{"compound": "Cu3PS4", "space_group": "I-42m", "measured": "Cu3PS4 (Pmn21): volume 17.52 Å³/atom (diffraction)", "method": "r²SCAN+rVV10", "cell volume per atom [Å³ per atom]": 16.9}